{"compound": "Ta8Nb2Al", "space_group": "P-1", "method": "r2SCAN", "Drude plasma energy ħΩ_p [eV]": 3.97, "root-mean-square Fermi velocity [×10⁵ m/s]": 3.16, "product of electrical resistivity ρ and carrier mean free path λ [×10⁻¹⁶ Ω m²]": 10.8, "ωp,min [eV]": 3.55, "maximum Drude plasma frequency [eV]": 4.21, "ρ0λ along the best axis [×10⁻¹⁶ Ω m²]": 9.86}
{"compound": "CdHgS2", "space_group": "Pmn21, orthorhombic", "system": "Va(Hg), growth conditions most conducive to defect formation", "method": "r2SCAN+rVV10 with HSE06 band edges", "remark": "further charges may be stable", "midgap formation energy [eV]": 1.81}
{"compound": "Al2CuPd", "space_group": "P4/mmm, tetragonal", "system": "neutral Cu(Al), simulation box of 32 atoms", "method": "r2SCAN", "mean density of states in a window of roughly ±0.4 eV centred on EF [states/eV per atom]": 0.213}
{"compound": "CoTiP2O8", "space_group": "P1, triclinic", "method": "r2SCAN+U", "mean atomic volume [Å3/atom]": 12.1}
{"compound": "LiAgS4O14", "space_group": "P-1", "method": "r2SCAN", "E above hull [meV per atom]": 10, "cohesion energy [eV/atom]": 4.04, "calculated density [g/cc]": 2.76}
{"compound": "CuFeHf2", "space_group": "Fm-3m, cubic", "method": "r2SCAN", "⟨μ_spin(Fe)⟩ within atomic spheres [μB]": 1.47}
{"compound": "Ir2ZrMg", "space_group": "P4/mmm, tetragonal", "method": "r2SCAN", "colour parameter L*": 79, "redness (a*)": 1, "CIELAB b*": 11, "CIELAB chroma C*": 11}
{"compound": "copper thiogallate", "space_group": "Cc, monoclinic", "measured": "CuGaS2 (I-42d): Debye temperature = 356 K (limit T to 0 K)", "method": "r2SCAN", "shear modulus (VRH average) [GPa]": 38.48, "polycrystalline Young's modulus (Hill) [GPa]": 100.5, "Hill-averaged Poisson ratio": 0.305, "aggregate compressional wave velocity VP [km/s]": 5.582, "transverse acoustic velocity vT in polycrystalline form [km/s]": 2.955, "Debye temperature from elastic constants [K]": 371.1}
{"compound": "Pd6Sr2As", "space_group": "C2/m, monoclinic", "method": "r2SCAN", "remark": "metallic, and in good metals electrons carry most of the heat", "B/G": 3.40, "vl [km/s]": 4.05, "transverse elastic wave velocity vt [km/s]": 1.86, "average sound velocity [km/s]": 2.10, "Debye temp. [K]": 234, "minimal lattice thermal conductivity (k_min) [W/m-K]": 0.61}
{"compound": "VZrCa2O6", "space_group": "C2/m, monoclinic", "method": "r2SCAN+U", "net magnetic moment μ [Bohr magnetons per atom]": 0.00}
{"compound": "CoSc6O12", "space_group": "R-3, rhombohedral", "method": "SevenNet-l3i5 (machine-learned potential)", "mean atomic volume [Å3/atom]": 11.3}
{"compound": "indium trihydroxide", "space_group": "R-3, rhombohedral", "system": "using the r²SCAN-relaxed structure", "measured": "In(OH)3 (cubic, Im-3): band gap = 4.99 eV (powder, UV-vis diffuse reflectance)", "method": "r2SCAN0", "calculated smallest direct gap [eV]": 5.87}